DFT results

## C28H12F4N4O2S2 [P-1]
r²SCAN+rVV10 results
E_above_hull: 408 meV per atom
cohesive energy: 5.42 eV atom⁻¹
volumetric mass density: 1.71 g/cm3

## YScNi2B2C2 [P4mm]
r2SCAN meta-GGA results
electric field gradient V_zz at Y: 5.15 ×10²¹ V/m²
Y-site field-gradient asymmetry parameter: 0.00
electric field gradient V_zz at Sc: 0.47 ×10²¹ V/m²
Sc-site field-gradient asymmetry parameter: 0.00
absolute value of eQV_zz/h at the scandium nucleus: 2.49 MHz
highest-frequency Sc NQR line: 0.533 MHz

## Ca4Ni3C4N [C2/m]
r2SCAN meta-GGA results
Ca 3d projected DOS at the Fermi level (states/eV per Ca atom): 0.33
Ni 3d projected DOS at the Fermi level (states/eV per Ni atom): 0.29
C 2p projected DOS at the Fermi level (states/eV per C atom): 0.18
N 2p projected DOS at the Fermi level (states/eV per N atom): 0.17

## Fe6GaGe [Fm-3m]
r²SCAN-L results
E_f: -0.11 eV atom⁻¹

## α-Fe2O3 [R-3c], (01-12) surface
r²SCAN+U+rVV10 results
remark: about 0.8 eV less on a face of like energy
surface electron affinity χ from a semilocal functional: 3.87 eV
surface semilocal ionization energy: 6.31 eV
experiment: Fe2O3 (hematite (alpha, corundum type), R-3c): surface ionisation energy = 6.6 eV (film, photoelectron spectroscopy); Fe2O3 (α, R-3c): surface electron affinity = 4.5 eV

## AgZn2BO4 [I-42m]
r2SCAN meta-GGA results
computed energy gap: 0.91 eV

## V2CrRh5 [Amm2]
WC results
remark: not the ground state
magnetic moment per atom: 0.25 μB/atom

## In7GaP8 [F-43m], terbium replacing indium, site 24g at 0.0 0.25 0.25, in the growth that favours it most
r²SCAN+rVV10 with HSE06 band edges results
formation energy in the 0 charge state with the Fermi level at the valence band maximum: 1.81 eV

## SrBi5O9 [P1]
r²SCAN+rVV10 results
elastic stiffness C44: 22.2 GPa
elastic stiffness C55: 16.6 GPa
elastic stiffness C66: 35.0 GPa
elastic stiffness C14: 3.6 GPa
elastic stiffness C15: 8.8 GPa
elastic stiffness C16: 2.2 GPa

## Hf2BiP [R3m]
r2SCAN meta-GGA results
⟨V_Bader⟩(Hf): 15.1 Å3
⟨V_Bader⟩(Bi): 31.8 Å3
⟨V_Bader⟩(P): 23.2 Å3

## La4Bi2S9 [Pnma], bismuth antisite on the lanthanum site, site 4c at 0.32 0.25 0.27, in the growth that favours it most
r²SCAN+rVV10 with HSE06 band edges results
remark: further charges may be stable
formation energy in the 0 charge state with the Fermi level at the valence band maximum: 0.20 eV

## IrPdGa2 [P4/mmm]
r2SCAN meta-GGA results
gallium 4p occupation number per atom: 2.1
occupied Ga 4p band center relative to the Fermi level: -4.96 eV

## Y4Ni3Al [Pmm2]
r2SCAN meta-GGA results
K_0: 73 GPa

## Y2Ga5Al [I4/mmm]
r2SCAN meta-GGA results
remark: metallic, and in good metals electrons carry most of the heat
B/G ratio: 1.57
v_l: 4.76 km/s
v_t: 2.79 km/s
mean sound speed: 3.10 km/s
Debye temperature: 345 K
minimum lattice thermal conductivity: 0.81 W/m·K

## CaPtZn2Si [Imm2]
r2SCAN meta-GGA results
mean Bader effective charge Q_B of Ca: 1.42 e
mean Bader effective charge Q_B of Pt: -1.50 e
mean Bader effective charge Q_B of Zn: 0.00 e
mean Bader effective charge Q_B of Si: 0.09 e

## PdAu2 [C2/m]
DFT (PBEsol) results
DOS near E_F (about ±0.2 eV): 0.372 states/eV per atom